DFT results

With r2SCAN meta-GGA, we obtain for body-centered cubic elemental tantalum (+0.75% equibiaxial strain in (001)) a resistivity times mean free path, ρλ (in the basal plane) of 4.433 10⁻¹⁶ Ω m², a resistivity times mean free path, ρλ (along c) of 4.226 10⁻¹⁶ Ω m², an energy relative to the unstrained cell of 1.370 meV/atom and a mean in-plane stress, positive in tension of 1.669 GPa.

Calculations on zinc-blende aluminium arsenide (+0.8% equibiaxial strain in (111)) with DFT (PBEsol) yield a volume of 23.2 Å³/atom. In the lab, unstrained AlAs (F-43m) shows a volume of 22.67 Å³/atom (diffraction).

Calculations on tetragonal BAlN$_{2}$ (#115) with SCAN yield a calculated band gap of 3.59 eV.

With DFT (PBEsol), we obtain for Ru3Pt (P-6m2) a lattice constant a of 2.711 Å, a lattice constant c of 8.652 Å, a density of 15.02 g/cm³ and a mean distance to the nearest neighbour of 2.618 Å.

Calculations on matlockite-type BaBrF (P4/nmm) with DFT (PBE) yield a volume of 26.1 Å³/atom. As measured, it has a volume of 25.20 Å³/atom (diffraction).

With r2SCAN+rVV10, we obtain for SiCl2F2 (Fdd2) a net moment of 0.00 μB/atom.

Calculations on orthorhombic CsCu$_{2}$VSe$_{4}$ (#28) with r2SCAN meta-GGA yield an energy of formation of -0.84 eV/atom.

Calculations on rhombohedral NaYSe$_{2}$ (#166) (-2.4% equibiaxial strain in (0001)) with DFT (PBEsol) yield a bulk modulus of 47 GPa.

With r2SCAN+rVV10, we obtain for tetragonal Zn$_{7}$Se$_{5}$Br$_{4}$ (#119) an energy of formation of -0.89 eV/atom.

With r2SCAN+rVV10, we obtain for monoclinic CH$_{5}$PO (#12) a density of 1.36 g/cm³, an energy above competing phases of 261 meV/atom and a cohesive energy of 3.53 eV/atom.

Calculations on rhombohedral NaAcO$_{2}$ (#166) with r2SCAN meta-GGA yield a density of 6.67 g/cm³ and a cohesive energy of 5.30 eV/atom.

Calculations on 3C-gallium monophosphide with GW (G0W0 from PBEsol) yield a calculated smallest direct gap of 2.725 eV. As measured, it has a smallest direct gap of 2.78 eV (zincblende, 300 K).

Calculations on tetragonal ordered Rb$_{0.4}$K$_{1.6}$O (#87) with HSE06 hybrid DFT yield a calculated least direct gap of 3.07 eV.

Calculations on monoclinic Co$_{3}$O$_{2}$(BO$_{3}$) (#10) with r2SCAN+U yield a density of 5.27 g/cm³, an energy above competing phases of 40 meV/atom and a states at Fermi level of 0.26 per eV per atom.

Calculations on CsCoF4 (P4/mbm) with r2SCAN+U yield a largest atomic moment of 3.08 μB, a magnetisation of 0.00 T and a lead of parallel spins over the best other order of -97 meV per magnetic atom.

With a fit to the RPA's screening (on r2SCAN's bands), we obtain for monoclinic PbICl$_{3}$ (#12) an inverse range of the screening of 1.18 Å⁻¹.

With DFT (PBE), we obtain for Co3Al2Si (P-3m1) a largest atomic moment of 0.51 μB, a magnetisation of 0.22 T, a size of the spin polarisation at Fermi level of 67 % and a lead of parallel spins over the best other order of 21 meV per magnetic atom.

With r2SCAN meta-GGA, we obtain for monoclinic Mg(BrO$_{3}$)$_{2}$ (magnesium bromate) (#4) an energy of formation of -0.54 eV/atom.

Calculations on rhombohedral Li$_{6}$AlSi (#166) with DFT (PBE) yield a density of 1.29 g/cm³, an energy above competing phases of 17 meV/atom, a cohesive energy of 2.40 eV/atom and a states at Fermi level of 0.28 per eV per atom.

With DFT (PBE), we obtain for rhombohedral ordered In$_{0.5}$Ga$_{0.5}$P (#160) (+2% biaxial strain in (0001), no Poisson relaxation) a mean distance to the nearest neighbour of 2.471 Å, a shortest distance from In to its first shell of neighbours of 2.557 Å and a longest distance from In to its first shell of neighbours of 2.595 Å.

With r2SCAN meta-GGA, we obtain for cubic Rh$_{2}$BeSi (#225) a calculated band gap of 0.00 eV.

With MACE-MPA-0 (machine-learned potential), we obtain for α-LiAlO2 (R-3m) (-0.8% biaxial strain in the (11-20) plane) an energy relative to the unstrained cell of 1.214 meV/atom and a mean in-plane stress, positive in tension of -2.972 GPa.

With the learned potential PET-OMat, at its own relaxed structure and not DFT's, we obtain for trigonal NaTb$_{4}$Si$_{3}$ (#162) a volume in a learned potential, at its own relaxed structure of 24.81 Å³ per atom, a formation energy in a learned potential, at its own relaxed structures of -0.500 eV per atom and an energy above rivals in a learned potential, at its own relaxed structures of 143 meV per atom.

Calculations on rhombohedral W$_{4}$Re$_{2}$BC$_{4}$ (#166) (non-spin-polarized) with r2SCAN meta-GGA yield a shear modulus of 253 GPa and a Young's modulus of 623 GPa.